| compound | cell volume, experimental |
|---|---|
| LiPH21S3N7 (P-1, 66 atoms per cell, diffraction) | 658.2 Å³, or 9.97 Å³ per atom |
| C8H8FNO (Cc, Z = 4, 120 K, diffraction) | 750.6 Å³, or 9.88 Å³ per atom |
| UTeAs (I4/mmm, Z = 4, powder, X-ray diffraction) | 296.9 Å³, or 24.74 Å³ per atom |
| Ce3InO (Pm-3m, 5 atoms per cell, X-ray powder diffraction) | 124.8 Å³, or 24.95 Å³ per atom |
| LiB3O5 (Pna21, Z = 4, 173 K, diffraction) | 323.2 Å³, or 8.98 Å³ per atom |
| P2W5O19 (P21, Z = 2, diffraction) | 709.7 Å³, or 13.65 Å³ per atom |
| B3N3H6 (tetragonal, P41212, 48 atoms per cell, 115 K) | 479.6 Å³, or 9.99 Å³ per atom |
| Al4Bi2O9 (Pbam, 30 atoms per cell, diffraction) | 357.1 Å³, or 11.90 Å³ per atom |
| Na2O (fcc, Fm-3m, 12 atoms per cell, 298 K) | 171.9 Å³, or 14.32 Å³ per atom |
| Y2O3 (Ia-3, Z = 16, 295 K, diffraction) | 1192 Å³, or 14.90 Å³ per atom |
| KMnAg3C6N6 (P312, Z = 1, 293 K, diffraction) | 338 Å³, or 19.88 Å³ per atom |
| ZnCr2Se4 (cubic spinel, Fd-3m, Z = 8, 50 K, synchrotron X-ray powder diffraction) | 1153 Å³, or 20.59 Å³ per atom |
| Ba3GdInS6 (R-3c, hexagonal axes, Z = 6, 153 K, diffraction) | 1744 Å³, or 26.42 Å³ per atom |
| AgAsPbS3 (P21/c, Z = 4, diffraction) | 549.6 Å³, or 22.90 Å³ per atom |
| ZnGa2O4 (spinel, Fd-3m, Z = 8, single crystal) | 578.8 Å³, or 10.34 Å³ per atom |